First-principles data

beta-cuprous chloride by optB88-vdW -> E_f -0.6 eV/atom; vs measured: CuCl (F-43m): formation enthalpy -0.71 eV/atom (298 K)
Co7Be3B8 (space group P6/mmm, #191) by the learned potential PET-OMATPES, at its own relaxed structure and not DFT's -> equilibrium volume predicted by a machine-learned interatomic potential 7.50 A^3/atom, MLIP formation energy (MLIP-relaxed structures) -0.220 eV/atom, machine-learned force field energy above the hull of competing phases at MLFF-optimised geometries 57 meV/atom
Cd2AuGaO4 (space group P-3m1, #164) by r²SCAN -> volume per atom 13 A^3/atom
NaRhIrAs2 (space group I-4m2, #119), element: Na by PET-MAD, harmonic, on a structure that the potential relaxed and DFT didn't -> lowest zone-center optical phonon frequency (MLIP, imaginary shown as negative) 96 1/cm, ML-potential frequency of the top Gamma-point phonon excluding the LO shift 249 1/cm, minimum phonon frequency over cell-doubling q-points with a machine-learned interatomic potential (negative values denote imaginary frequencies) 5 1/cm, frequency of the most unstable phonon mode with a machine-learned interatomic potential (negative, or 0 if all modes are stable) 0 1/cm, maximum phonon frequency (machine-learning potential) 261 1/cm, average vibrational frequency calculated with a machine-learned force field 151 1/cm
ordered SnS0.5Se1.5 (space group P21/m, #11) by r²SCAN+D3(BJ) -> calculated min. direct gap 1.008 eV
EuNi4Cu (space group P-6m2, #187) by r²SCAN+U, with Eu²⁺ and U = 5 eV -> position of the lowest unoccupied 4f level (r2SCAN+U) 8.9 eV, energy position of the topmost occupied 4f state from r²SCAN+U -0.7 eV
SrPd2As2 (space group I4/mmm) by r²SCAN -> E_f -0.8 eV/atom
Cd2ZnTe3 (space group C2) by r²SCAN+rVV10 -> E_f -0.5 eV/atom
γ-germanium monoselenide (space group P63mc, #186) by HSE06 -> calculated band gap 0.3 eV; vs measured: GeSe (P63mc): optical gap 0.5 eV (nanostructure, doped, 295 K, synchrotron FTIR absorbance)
ZnSiN2 (space group R3m), +4.5% biaxial strain in the (11-20) plane by PBE -> energy difference ΔE with respect to the unstrained lattice 42.23 meV/atom, mean in-plane stress σ_∥ (positive = tensile) 12.31 GPa
MgZnO2 (space group P-6m2), -3% biaxial strain in the (0001) plane, other dimensions held by PBEsol -> nearest-neighbor distance averaged over all atoms 1.944 Å, shortest bond length from Mg to its first coordination sphere 1.944 Å, longest Mg bond length in the first coordination shell 2.141 Å
cobalt dichloride (space group Pnnm, #58) by a study of an altermagnet's splitting in HSE06 (with r²SCAN+rVV10's k-mesh correction) (remark: from a coarse k-mesh) -> mean altermagnetic spin-splitting energy calculated with the HSE06 hybrid functional 0.053 eV
CaIn2SnO6 (space group R3, #146) by r²SCAN -> CBM effective mass 0.27 mₑ
Cs2LiYF6 (space group Fm-3m, #225) by LDA -> static relative permittivity 9
octalithium stannate (space group R-3, #148) by r²SCAN+rVV10 -> density 3.48 g/cm³, signed distance to the hull of all other phases (positive above) -17 meV/atom, cohesive energy 4.30 eV/atom
zinc(II) oxide by RPBE -> volume per atom 13 A^3/atom; vs measured: volume 11.90 Å³/atom (298 K, diffraction)
cubic magnesium stannide by PBEsol (remark: without LO-TO splitting) -> highest phonon wavenumber at q = 0 (without LO–TO splitting) 217 1/cm; vs measured: highest zone-centre phonon 221 cm⁻¹ (antifluorite, ceramic, 300 K, Raman spectroscopy)
Tl3Bi2Mn2Cl13 (space group Cm, #8) by r²SCAN -> net magnetization 0.0 μB per atom
orthorhombic cadmium diphosphide, neutral Va_Cd, Cd-rich environment, 24 atoms per supercell by PET-OMat-S (machine-learned potential) -> formation enthalpy 1.6 eV
Y2Os2I (space group P-6m2) by r²SCAN+rVV10 -> E_f -0.6 eV/atom
TaVC2 (space group R3m, #160) by PBE -> ρλ perpendicular to the c-axis 10.36 10⁻¹⁶ Ω m², ρ_0λ along c 13.16 10⁻¹⁶ Ω m²
MgHgS2 (space group P-4m2), +2% biaxial strain in the (001) plane by PBEsol (remark: without LO-TO splitting) -> highest phonon wavenumber at q = 0 (without LO–TO splitting) 345 1/cm
ZnCSe3 (space group R-3c, #167) by PBE (remark: doubtful: the gap is so narrow that the bands may be crossed or inverted) -> calculated min. direct gap 0.271 eV
tin(IV) selenide (space group P-3m1, #164) by PBE -> density 5.05 g/cm³, signed distance to the hull of all other phases (positive above) -31 meV/atom, cohesive energy 3.15 eV/atom; vs measured: density 6.01 g/cm³ (trigonal), cohesive energy 3.03 eV per atom (heats of formation)